BaRhBiSb in Cmcm by r2SCAN+rVV10 → interband ε2 (3 eV) 8.0, interband ε2 (5 eV) 8.0
orthorhombic Ba4GeSb in #62 by r2SCAN meta-GGA → states at the Fermi level 0.13 per eV per atom
triclinic Na2AgCeBr8 in #2 by HSE06 hybrid DFT → calculated band gap 1.17 eV
wurtzite gallium nitride in #186, cobalt-on-gallium substitution (CoGa) by r2SCAN with HSE06 band edges → emission width at 300 K (hole capture at charge -1) 0.41 eV
triclinic Ba2Sn3Bi4 in #2 by r2SCAN+rVV10 → colour CIELAB (L*) 76, colour CIELAB (a*) 1, colour CIELAB (b*) 0.00, colour CIELAB (C*) 1
monoclinic SbSe6IF6 in #13 by r2SCAN+rVV10 → electrons per atom (filled shells, Sb 5s) 0.6, band centre from the valence band top (filled shells, Sb 5s) -9.57 eV, electrons per atom (filled shells, Sb 5p) 0.8, band centre from the valence band top (filled shells, Sb 5p) -6.44 eV, electrons per atom (filled shells, Se 4p) 3.8, band centre from the valence band top (filled shells, Se 4p) -2.67 eV
NiGeO3 in R-3, at 300 K by r2SCAN+U → lattice thermal conductivity (a) 19 W/(m K), lattice thermal conductivity (b) 19 W/(m K), lattice thermal conductivity (c) 17 W/(m K)
monoclinic Cs2MnNp2S6 in #12 by r2SCAN+rVV10 → electron density of states mass 19 m_e, effective density of conduction states at 300 K 2.1e+21 per cm³, distance to the next conduction band of its spin 0.00 eV, hole mass 21 m_e, hole density of states mass 8.4 m_e, effective density of valence states at 300 K 6.1e+20 per cm³
β-Al1.25In0.25Ga0.5O3/β-Ga2O3 on β-Al1.25In0.25Ga0.5O3(−201) by a dielectric-dependent hybrid with spin–orbit coupling (remark: this method failed a lab check: barrier for holes) → hole barrier from the first layer into the second -0.095 eV
rhombohedral Mg2FeAsO6 in #146 by r2SCAN+U → mean spins with what they induce (Fe) 5 μB
orthorhombic SrAlO(BO3) in #56 by r2SCAN meta-GGA → elastic constant (C11) 163 GPa, elastic constant (C12) 57.8 GPa, elastic constant (C13) 37.1 GPa, elastic constant (C22) 97.0 GPa, elastic constant (C23) 47.1 GPa, elastic constant (C33) 116 GPa
tetragonal iron distannide (FeSn2) in #140 by HSE06 hybrid DFT (remark: not the ground state) → volume 20.2 Å³ per atom [experiment: volume 18.97 Å³/atom (diffraction)]
orthorhombic silicon tetraiodide (SiI4) in #60 by r2SCAN meta-GGA → net magnetic moment 0.00 μB per atom
orthorhombic MgSn2O5 in #63 by r2SCAN meta-GGA → electron mass in the lightest direction 0.30 mₑ, electron mass in the heaviest direction 0.32 mₑ, electrons' distance to the next band at their edge 2.27 eV, electrons' least distance to the next band, among the states near their edge 1.95 eV, distance from the electrons' edge to the other spin's 0.00 eV, hole mass in the lightest direction 0.72 mₑ
P42/nmc HgI2(001) on P-4m2 InGaSb2(001) [zincblende (100)] by r2SCAN+rVV10 with HSE06 band edges → valence offset (film less substrate) -1.92 eV, conduction offset (film less substrate) -0.26 eV
hexagonal Zr5Sb3S in #193, (11-22) face by r2SCAN+rVV10 → work function 3.85 eV
monoclinic Mg2Cd2Te3Se in #5 by r2SCAN and r2SCAN+rVV10 → static dielectric constant 8.6
monoclinic Tl2Ag2CdF6 in #12 by r2SCAN meta-GGA → distance to the next valence band 0.37 eV
orthorhombic RuCoCu2Al2 in #42 by r2SCAN meta-GGA → calculated band gap 0.00 eV
tetragonal Ra3Bi2O6 in #139 by r2SCAN meta-GGA → electron density of states mass 2.2 m_e, effective density of conduction states at 300 K 8e+19 per cm³, distance to the next conduction band 1.03 eV, hole mass 0.26 m_e, hole density of states mass 0.77 m_e, effective density of valence states at 300 K 1.7e+19 per cm³
orthorhombic HgZn3Se4 in #31, antisite selenium on the zinc sublattice (SeZn), site 2a at 0 0.83 0.49 by HSE06 hybrid DFT → transition level above valence band (+2/+1) 0.24 eV, transition level below conduction band (+2/+1) 1.45 eV, transition level above valence band (+1/0) 0.44 eV, transition level below conduction band (+1/0) 1.26 eV, transition level above valence band (0/-2) 1.48 eV, transition level below conduction band (0/-2) 0.21 eV
orthorhombic Pd3Cu3Au2 in #47 by r2SCAN meta-GGA → interband ε2 (0.5 eV) 43, interband ε2 (0.75 eV) 23, interband ε2 (1 eV) 23, interband ε2 (1.25 eV) 22, interband ε2 (1.5 eV) 20, interband ε2 (2 eV) 15
hexagonal Ba2PdCuBi2 in #187 by r2SCAN+rVV10 → wavelength (dip in reflectance) 430 nm, reflectance (dip in reflectance) 28 %
orthorhombic LaGaO3 (110)/rhombohedral MgPSe3 (0001) heterojunction by r2SCAN+rVV10 with HSE06 band edges → valence offset (film less substrate) -0.496 eV, conduction offset (film less substrate) 2.01 eV